Calculations on BeAl₂TeSe₃ (P1) with r2SCAN+rVV10 yield a net magnetic moment μ of 0.00 μ_B/atom.
With r2SCAN+U, we obtain for Cs₂NpF₈ (cesium neptunium fluoride) (I4/mmm) an electron occupation of the 2p subshell per fluorine atom of 5.4 and a band center ε_2p − E_VBM of occupied F states of -2.23 eV.
With r2SCAN+rVV10, we obtain for TiVSTe₃ (P3m1) a ΔE_f of -0.79 eV/atom.
As measured, K2Mg(SO4)2·6H2O (P21/c) has a density of 2.028 g/cm³ (picromerite, single crystal, specific gravity). With r²SCAN, we obtain for picromerite (K₂Mg(SO₄)₂·6H₂O) an E_above_hull of 0.0 meV/atom, a cohesive energy of 3.98 eV/atom and a mass density of 2.06 g cm⁻³.
Calculations on the Ti-Ni-Al compound TiNiAl₂ (P4/mmm) with r²SCAN (remark: without LO-TO splitting) yield a maximum zone-center phonon frequency (no LO-TO splitting) of 412 cm-1.
Calculations on a 2D form of PtTeCl₂ with WC yield an electron affinity of 5.21 eV.
With r²SCAN, we obtain for IrSi₃P₃ (P2₁) a C44 of 87.6 GPa, a C55 of 104 GPa, a C66 of 69.1 GPa, a C15 of -2.3 GPa, a C25 of -3.0 GPa and a C35 of -0.3 GPa.
In the lab, CdTiO3 (R-3) shows a volume of 11.85 Å³/atom (diffraction). With r2SCAN+U, we obtain for ilmenite-type cadmium titanium oxide a cell volume per atom of 11.8 Å^3/atom.
With HSE, we obtain for SnPtO₄ (tin platinum oxide) (Cmmm) (+0.75% isotropic strain within the (100) plane) a calculated E_g of 1.44 eV.
Calculations on the Mg-In-Ga compound MgIn₃Ga₄ (C2/m) with r²SCAN yield an interband ε_2 at 0.5 eV of 161, an interband ε_2 at 0.75 eV of 112, an interband ε_2 at 1 eV of 85, an interband ε_2 at 1.25 eV of 55, an interband ε_2 at 1.5 eV of 39 and an interband ε_2 at 2 eV of 25.
With r²SCAN, we obtain for the La-Rh-Ga compound La₃Rh₂Ga₉ (Immm) an interband ε_2 at 3 eV of 15 and an interband ε_2 at 5 eV of 10.
With GGA-PBEsol, we obtain for AgAu2InBi2 (P-4m2) a 589 nm reflectivity of 69.47 %, a RI at 589 nm of 1.774, a 589 nm extinction coefficient of 3.942 and a 193 nm extinction coefficient of 1.807.
With r²SCAN, we obtain for YCuAs₂ (yttrium copper arsenide) (P4/nmm) a ⟨q_Bader⟩(Y) of 1.76 e, a ⟨q_Bader⟩(Cu) of 0.11 e and a ⟨q_Bader⟩(As) of -0.93 e.
With r2SCAN+rVV10, we obtain for K₃Y₂NpTe₆ (potassium yttrium neptunium telluride) (C2/m) a conduction-band effective mass of 0.51 m_0.
With r²SCAN, we obtain for the Ca-Gd-Cu-Al compound CaGd₂Cu₂Al₇ (R3̄m) a main component V_zz of the EFG tensor at Ca of 0.92 ×10²¹ V/m², an electric field gradient asymmetry η at the calcium nucleus of 0.00, an abs(C_Q) for Ca of 0.912 MHz, a highest nuclear quadrupole resonance frequency of calcium of 0.195 MHz, a main component V_zz of the EFG tensor at Gd of 2.87 ×10²¹ V/m² and an electric field gradient asymmetry η at the gadolinium nucleus of 0.00.
Calculations on Si₅C (P6̄m2) (uniaxial strain ∥ [11̄00]: -2%) with r²SCAN yield a lowest optical-branch frequency at the BZ center (negative for an imaginary mode) of 73.78 cm-1.
With r²SCAN, we obtain for TiMn2Pt9 (P4/mmm) a ρλ along the worst axis of 13.0 ×10⁻¹⁶ Ω m² and a spin polarization of the current of 5 %.
With r²SCAN, we obtain for Ce₂WC₂ (cerium tungsten carbide) (P4₂/mnm) a magnitude of m_s(Ce) with SOC of 0.43 μ_B.
With r2SCAN+rVV10, we obtain for Ba12GaSi3S20 (Pm) a C11 of 73.2 GPa, a C12 of 34.6 GPa, a C13 of 25.3 GPa, a C22 of 97.3 GPa, a C23 of 27.6 GPa and a C33 of 72.9 GPa.
With r2SCAN+U, we obtain for CaMnTeO₆ (P3̄1c) an E_above_hull of 0.0 meV/atom, a mass density of 4.74 g cm⁻³ and a formation enthalpy with spin-orbit coupling of -2.046 eV/atom.
With r2SCAN+SOC, we obtain for C₁₉H₁₆N₂O₄ (P1) a magnitude of the valence-band spin splitting of 0.00 meV and a CB spin splitting of 0.00 meV.
With r2SCAN with HSE06 band edges, we obtain for Si on Al's site in ZnGaAlO4 (Imma) (in the growth that favours it most) a formation energy E_f of the defect with charge +1 for a Fermi level at the top of the valence band of -2.81 eV and a formation energy E_f of the defect with charge 0 for a Fermi level at the top of the valence band of 2.25 eV.
With r2SCAN+rVV10, we obtain for Ge₂Te₂Se (Cmc2₁) a mass density of 6.09 g cm⁻³.
Experiment gives GaP0.2As0.8 (alloy, F-43m) a band gap of 1.65 eV (300 K, direct, electroreflectance). Calculations on Ga5PAs4 (I-4m2) with GW (G₀W₀@HSE06) yield a calculated E_g of 1.80 eV.
Calculations on neodymium iridate (Nd₂Ir₂O₇) (Fd3̄m) with r²SCAN yield a bulk elastic modulus of 208 GPa.
Calculations on Rh2Sn (Pnma) with r²SCAN yield a volume-specific absorption cross-section σ_abs/V of a small sphere in H₂O (400–700 nm) of 17 μm²/μm³ and a volume-specific absorption cross-section σ_abs/V of a small sphere in H₂O (700–1350 nm) of 3.6 μm²/μm³.
Calculations on a (010) slab of Ca-Pd-Pt-Zn compound Ca₂PdPtZn (Imm2) (outermost layer Ca, subsurface PdPtZn) with r²SCAN yield a surface energy of 0.83 J/m2.
With r2SCAN+rVV10, we obtain for MgBe₂Se₃ (magnesium beryllium selenide) (Cc) a bulk elastic modulus of 69 GPa.
Calculations on B₄AsP₃ (P6₃mc) with GGA-PBEsol yield a cell volume per atom of 12.0 Å^3/atom.
With GGA-PBEsol, we obtain for Ir₄Rh₄Zn₄Al₃Ge (P4̄2m) a calculated E_g of 0.00 eV.
With r²SCAN, we obtain for Zn substituting for Cu (next to 2 Cu and 10 Pt) in Pt2Cu (C2/m) (25% Zn) a DOS near E_F (about ±0.4 eV) of 0.730 states/eV per atom.
With HSE, we obtain for InTiSn₂Cl₈ (indium titanium tin chloride) (P1̄) a calculated lowest direct bandgap of 2.66 eV and a calculated band gap including spin-orbit coupling of 2.59 eV.